α-Fe2SiO4: theory against experiment

Young's modulus
- experiment: 141 GPa (296 K, from the bulk modulus and Poisson's ratio measured by Chung)
- calculated, r2SCAN: 128 GPa
- calculated, r2SCAN+U: 124 GPa
- calculated, PBE0: 123 GPa
- calculated, r2SCAN0: 143 GPa
- calculated, r2SCANh: 133 GPa
- calculated, MS2: 243 GPa
- calculated, LDA: 154 GPa
- calculated, r2SCAN+rVV10: 132 GPa
- calculated, HSE06: 121 GPa
- calculated, HSEsol: 142 GPa
- calculated, PBE+U: 87.8 GPa
- calculated, r2SCAN+D4: 133 GPa

Transverse speed of sound
- experiment: 3.49 km/s (fayalite, 298 K, Voigt-Reuss-Hill average)
- experiment: 3.4 km/s (fayalite, single crystal, 298 K, isotropic Hashin-Shtrikman average from measured single-crystal stiffnesses)
- calculated, r2SCAN+U: 3.24 km/s

Highest zone-center phonon (calculated without LO-TO splitting)
- experiment: 947 cm⁻¹ (293 K, polarized Raman spectroscopy)
- calculated, r2SCAN+U: 947 cm⁻¹

Shear modulus
- experiment: 51.2 GPa (fayalite (olivine), single crystal, Brillouin spectroscopy)
- experiment: 50.9 GPa (ultrasonic resonance)
- experiment: 51 GPa (fayalite, 298 K, polycrystalline average)
- experiment: 50 GPa (fayalite)
- calculated, HSE06: 44.7 GPa
- calculated, r2SCAN0: 53.6 GPa
- calculated, r2SCAN: 47.4 GPa
- calculated, r2SCAN+rVV10: 49.1 GPa
- calculated, r2SCAN+U: 46 GPa
- calculated, r2SCANh: 49.5 GPa
- calculated, MS2: 94.7 GPa
- calculated, PBE+U: 31.9 GPa
- calculated, LDA: 57.6 GPa
- calculated, HSEsol: 52.8 GPa
- calculated, PBE0: 45.3 GPa
- calculated, r2SCAN+D4: 49.5 GPa

Electronic dielectric constant
- experiment: 3.55 (along c, 295 K, oscillator fit to polarized infrared reflectance)
- experiment: 3.5 (along b, 295 K, oscillator fit to polarized infrared reflectance)
- calculated, HSE06: 3.41
- calculated, r2SCAN+U and HSE06: 3.41
- calculated, r2SCAN+U shifted to the HSE06 gap: 3.35

Volume
- experiment: 10.94 Å³/atom (153 K, diffraction)
- experiment: 10.91 Å³/atom (77 K, diffraction)
- experiment: 10.96 Å³/atom (296 K, diffraction)
- experiment: 10.98 Å³/atom (diffraction)
- calculated, r2SCAN+rVV10: 10.73 Å³/atom
- calculated, HSEsol: 10.66 Å³/atom
- calculated, PBE: 10.96 Å³/atom
- calculated, rVV10: 11.03 Å³/atom
- calculated, r2SCANh: 10.85 Å³/atom
- calculated, BEEF-vdW: 11.29 Å³/atom
- calculated, LDA: 9.86 Å³/atom
- calculated, r2SCAN: 10.85 Å³/atom
- calculated, PBE0: 10.98 Å³/atom
- calculated, HSE06: 10.99 Å³/atom
- calculated, BLYP: 11.42 Å³/atom
- calculated, revPBE: 11.3 Å³/atom
- calculated, PBEsol: 10.33 Å³/atom
- calculated, r2SCAN+U: 11.06 Å³/atom